First-principles data

r²SCAN gives YbCuAl2 in R-3m, no. 166 a formation energy per atom of -0.43 eV per atom.

HSE predicts that BaCu2Se2 in Pnma, no. 62 has a formation energy per atom of -1.11 eV per atom.

r²SCAN+rVV10 gives MgHgPO4 in P-1, no. 2 a formation energy per atom of -2.27 eV per atom.

r²SCAN gives SrIn2Sn2 in C2/m a formation energy per atom of -0.28 eV per atom.

PBE0 gives calcite LuBO3 a formation energy per atom of -3.21 eV per atom.

GGA-PBE predicts that Sm2Rh17 in R-3m has a formation energy per atom of -0.13 eV per atom.

r²SCAN+rVV10 predicts that RaPbBr4 in P4/mmm, no. 123 has a formation energy per atom of -1.73 eV per atom.

r²SCAN+rVV10 gives K2LiVCl6 in Fm-3m, no. 225 a formation energy per atom of -2.05 eV per atom.

vdW-DF-C09 gives Hf4Zr2CN5 in Cm, no. 8 (remark: doubtful: it includes the strain energy of another functional's geometry) a formation energy per atom of -2.06 eV per atom.

r²SCAN+rVV10 gives HfCCl8 in P-1, no. 2 a formation energy per atom of -1.20 eV per atom.

r²SCAN gives Be2SiON2 in I-4m2, no. 119 a formation energy per atom of -1.90 eV per atom.

HSE gives Na2TiWO6 in R3 a formation energy per atom of -2.47 eV per atom.

r²SCAN predicts that ZnGa3As4 in P-43m, no. 215 has a formation energy per atom of -0.34 eV per atom.

r²SCAN+rVV10 gives Ca2Sc2CSb2 in I4/mmm, no. 139 a formation energy per atom of -1.13 eV per atom.

Experiment gives BiCl3 (phase not stated) a formation enthalpy of -379.1 kJ/mol (298 K). r²SCAN+D4 gives BiCl3 in P-3, no. 147 a formation energy per atom of -1.20 eV per atom.

r²SCAN predicts that AlB3O6 in Imm2, no. 44 has a formation energy per atom of -2.63 eV per atom.

r²SCAN gives TlLaOSe in P-3m1, no. 164 a formation energy per atom of -2.28 eV per atom.

r²SCAN gives Li2Ir in P63/mmc, no. 194 a formation energy per atom of -0.15 eV per atom.

r²SCAN predicts that Y4PtGa12 in Im-3m, no. 229 has a formation energy per atom of -0.67 eV per atom.

r²SCAN+rVV10 gives Sr2Mn2SbAs3 in Imm2, no. 44 a formation energy per atom of -0.92 eV per atom.

GGA-PBEsol gives RbLuF4 in R-3m, no. 166 a formation energy per atom of -3.62 eV per atom.

r²SCAN+rVV10 gives SrSn2Se4 in Ama2, no. 40 a formation energy per atom of -0.94 eV per atom.

GGA-PBE gives Eu2CuS3 in Cmcm, no. 63 a formation energy per atom of -1.60 eV per atom.

As measured, YAl3 (P63/mmc) has a formation enthalpy of -185.6 kJ/mol (Calvet calorimetry). r²SCAN predicts that L12 YAl3 in Pm-3m has a formation energy per atom of -0.43 eV per atom.

r²SCAN+rVV10 predicts that Na3CuF4 in R3m, no. 160 has a formation energy per atom of -2.50 eV per atom.

r²SCAN predicts that KBaCd3As3 in P4/nmm, no. 129 has a formation energy per atom of -0.67 eV per atom.

r²SCAN+rVV10 gives PbCl2·2H2O in P1 (no spin) a formation energy per atom of -1.18 eV per atom.

GGA-PBE gives Ta5W2Os2 in C2/m, no. 12 a formation energy per atom of -0.26 eV per atom.

r²SCAN predicts that CrMnFe4As2 in P4/nmm has a formation energy per atom of -0.16 eV per atom.

r²SCAN+rVV10 gives Fe3GeTe2 in P63/mmc, no. 194 a formation energy per atom of -0.08 eV per atom.

r²SCAN+U gives Li5Fe3O8 in P1 a formation energy per atom of -1.86 eV per atom.

r²SCAN gives LiYMg2Sn2 in P-3m1, no. 164 a formation energy per atom of -0.52 eV per atom.